Simulation summary

Q: What does revTPSS give for tetragonal FeTe (P4/nmm)?
A: The a-axis length is 3.557 Å and the lattice constant c is 6.718 Å.
In the lab, it shows a = 3.826, c = 6.292 Å (powder XRD).

Task: estimate the PBEsol result for an Er dopant on an Al site (site 2 of 4) in Al₆N₅As (R3) (1/12 substitution).
Answer: a-axis length 5.653 Å, lattice constant c 15.96 Å, average nearest-neighbor distance at the 3-coordinate dopant site 2.196 Å and relative variation of the volume per atom 2.932 %

Q: What does r2SCAN+D3(BJ) give for InSb₂Se₃ (P3̄m1)?
A: The a-axis length is 4.050 Å and the lattice constant c is 23.12 Å.

Q: What does r2SCAN+D3(BJ) give for SeOCl₂ (P2₁/m) (at 2 gigapascals)?
A: The a-axis length is 3.991 Å, the b lattice parameter is 10.15 Å, the lattice constant c is 4.263 Å, the mass per unit volume is 3.195 g/cm³, the average nearest-neighbor distance ⟨dNN⟩ is 1.929 Å and the minimum first-shell distance around Se is 1.609 Å.